Computed values

LDA run on KHSe [R3m] finished: lowest zone-center optical phonon frequency (negative if imaginary) = 103.4 cm^-1
r²SCAN run on molybdenum zinc gallium carbide (Mo4ZnGaC2) [P-6m2] finished: real part of the relative permittivity at 633 nm = 2.7, Im(ε) at 633 nm = 16
r²SCAN run on Fe71P18Mo6B5 metallic glass (remark: a learned potential made the glass) finished: harmonic cV at 500 K = 0.465 kJ/(kg K), harmonic cV at 600 K = 0.471 kJ/(kg K)
RPA@r2SCAN run on CaAg2 intermetallic [P6/mmm] finished: formation energy = -0.20 eV per atom [measured: CaAg2 (KHg2 type, Imma): formation enthalpy -72.31 kJ/mol (solution calorimetry)]